DFT results

| formula | symmetry | system | theory | remark | result | observed |
|---|---|---|---|---|---|---|
| UCd2P2O10 | #12 | - | PBEsol+U | - | lowest optical phonon at the zone centre (negative if imaginary) 49.48 cm⁻¹ | - |
| C18H10Cl2O2S2 | #2 | at a pressure of 4.5 GPa | r²SCAN+D3(BJ) | - | volume 9 Å³/atom | C18H10Cl2O2S2 (P-1) at ambient pressure: volume = 11.20 Å³/atom (130 K, diffraction) |
| SrMg2Sn2 | #139 | under uniaxial strain of -1.2% in the [110] direction | r²SCAN | - | lattice constant a 4.753 Å; lattice constant c 12.41 Å; density 4.428 g/cm³; mean distance to the nearest neighbour 3.039 Å; shortest distance from Sr to its first shell of neighbours 3.630 Å; longest distance from Sr to its first shell of neighbours 3.908 Å | - |
| La2Rh3PtGe4 | #115 | - | r²SCAN | - | interband ε2 (0.5 eV) 62; interband ε2 (0.75 eV) 54; interband ε2 (1 eV) 43; interband ε2 (1.25 eV) 28; interband ε2 (1.5 eV) 20; interband ε2 (2 eV) 11 | - |
| amorphous Ge37Sb7S43Se13 | - | - | r²SCAN with HSE06's shift | a learned potential made the glass | refractive index at 1550 nm 2.843 | - |
| Cs2NaScH6 | Fm-3m | (110) surface, 12.5 Å film | HSE06 | - | calculated band gap 3.9 eV | - |
| Ag5BiSe4 | C2/m | - | r²SCAN | - | energy above hull 68 meV/atom; cohesive energy 2.81 eV/atom; density 7.68 g/cm³; formation energy with spin-orbit coupling -0.112 eV/atom | - |
| 4H-SiC | - | S-C pair (S_C–C_i) | HSE06 | S_C–C_i(-1) has rearranged away from the named sites | net spin moment (charge -1) 1 μB | - |
| NaMn5Cl12 | #12 | - | r²SCAN+U+rVV10 | - | energy of formation -1.6 eV/atom | - |
| orthorhombic WO3 | #60 | conduction electrons | r²SCAN + SOC | - | Seebeck coefficient at 600 K (doping 1e+18 per cm³) -599 μV/K; Seebeck coefficient at 600 K (doping 1e+19 per cm³) -402 μV/K; Seebeck coefficient at 600 K (doping 1e+20 per cm³) -211 μV/K; Seebeck coefficient at 600 K (doping 1e+21 per cm³) -57 μV/K | - |
| KSnFI2 | P21/m | -3% biaxial strain in the (001) plane | HSE06+D3(BJ) | without LO-TO splitting | top optical phonon 402 cm-1 | - |
| Pt2B | Pnnm | - | HISS | - | volume 13 Å³/atom | - |
| Ca2Zn4GaGe3 | #115 | - | r²SCAN | - | shear modulus 28.6 GPa; Young's modulus 75.5 GPa; Poisson ratio 0.32; density 5.53 g/cm³; hydrostatic bulk modulus 69.5 GPa | - |
| Hg2SbI2 | #2 | - | rVV10 | - | bulk modulus 18 GPa | - |
| CaAl2S4 | #62 | - | r²SCAN shifted to the HSE06 gap | - | refractive index at long wavelengths 2.18; electronic permittivity 4.75; refractive index at 589 nm 2.25; birefringence at long wavelengths 0.053; birefringence at 589 nm 0.061; Abbe number 23 | - |
| Y5In3 | Cmmm | - | r²SCAN | - | states at the Fermi level 0.67 per eV per atom | - |
| Zr2TiSiO8 | #35 | neutral Zr vacancy (site 2 of 2), 48-atom supercell, referenced to the pure elements | HSE06 | - | defect formation energy 16.4 eV | - |
| Cs3Tl2Cl9 | #167 | - | r²SCAN+rVV10 | - | gap slope with pressure -30.8 meV/GPa; calculated gap slope with log volume 0.56 eV; calculated least direct gap slope with log volume 0.22 eV; hydrostatic bulk modulus 18.2 GPa | - |
| ZrGa | #141 | - | r²SCAN | - | plasma energy 3.3 eV; root mean square Fermi speed 0.41 ×10⁶ m/s; states of both spins at Fermi level 0.46 per eV per atom; electron phonon coupling lambda 0.26; transport electron phonon coupling 0.30; phonon energy below which half of the transport coupling lies 17 meV | - |
| HfTi2V6Mn3 | Immm | -2.4% biaxial strain in the (001) plane | HSE06 | - | volume 13 Å³/atom | - |
| Rb2TlCd2Br7 | #139 | - | r²SCAN+rVV10 | - | distance to the next valence band 0.00 eV | - |
| Mo3MnAl2C2 | P3m1 | - | r²SCAN | - | net moment 0.3 μB/atom | - |
| EuOBr | #129 | - | rev-vdW-DF2 | - | density of states within about 0.2 eV of the Fermi level 1.822 states/eV per atom; spin polarisation near the Fermi level 100 %; largest spin moment on one atom 6.089 μB | - |
| ScAsO3 | #160 | - | r²SCAN, for one domain at 0 K | - | size of the longitudinal piezoelectric coefficient d along c 1.8 pC/N | - |